Formula  Space group  Case  Functional  Volume [Å³/atom]  experimental value
TaMg2LaN4  P3_121  -  DFT (PBEsol)  14.5  -
Y4Se5S  P-1  -  PET-MAD-S 1.6 (machine-learned potential)  28.1  -
BaMg3(CO3)4  R32  -  DFT (r2SCAN)  10.9  -
SnAlCu6  Pmm2  -  DFT (r2SCAN)  13.1  -
RbSb2S4  P-1  -  r2SCAN+rVV10  26.9  -
Ti3V2Si4  P2_1/c  (001) plane strained biaxially by +0.75%  DFT (PBEsol)  14.3  -
CuPrO3  R-3c  -  SevenNet-l3i5 (machine-learned potential)  11.6  -
AuTa2Zr2  I4/mmm  -  r2SCAN+D3(BJ)-ATM  19.4  -
A15 PdV3  -  -  r2SCAN+rVV10  13.6  volume 13.96 Å³/atom (diffraction)
ZnCs2S2  Ibam  -  r2SCAN+rVV10  31.4  -
AlAu4Ba2Si3  P-4m2  -  DFT (r2SCAN)  21.5  -
AlSrBa2O  P4/mmm  -  r2SCAN+rVV10  30.7  -
Ni4InSi  Pmc21  -  DFT (r2SCAN)  12.2  -
Ti6Sc2N7  Fm-3m  -  DFT (PBEsol)  10.4  -
BiWSbO6  C2  -  hybrid DFT (HSE06)  14.4  -
Co3Al2NiPt4  Amm2  -  DFT (r2SCAN)  13.3  -
HfMnSr2O6  C2/m  -  r2SCAN+U  12.3  -
Np6KO18  P1  -  r2SCAN+U  18.1  -
In4AlN5  I-4m2  -  DFT (r2SCAN)  14.6  -
cubic double perovskite TaAlSr2O6  -  P = 8 GPa  DFT (LDA)  11.0  -
BCl3  P63/m  at 8 GPa  rev-vdW-DF2  17.9  -
HfMoNiGa5  Pmm2  -  DFT (PBEsol)  15.1  -
GaSr2PO6  Fm-3m  -  DFT (PBEsol)  10.3  -
pyrochlore Sn2Dy2O7  -  -  DFT (r2SCAN)  12.7  -
CuNi3Ca3  Cmcm  -  DFT (r2SCAN)  19.1  -
ZnBa2Si  Amm2  -  DFT (PBEsol)  31.6  -
AgCaSr4  P4/mmm  -  DFT (r2SCAN)  44.6  -
CrIn2F4  I4/mmm  -  r2SCAN+U  17.4  -
Sn4Na2O9  P-3c1  -  hybrid DFT (HSE06)  12.3  -
SnZn3Te4  I-42m  -  AM05  32.0  -
InZn3Si  Pm  -  DFT (r2SCAN)  18.1  -
CuSr2O2Cl  R-3m  -  HSE06+D3  20.5  CuSr2O2Cl (P3121): volume 21.34 Å³/atom (diffraction)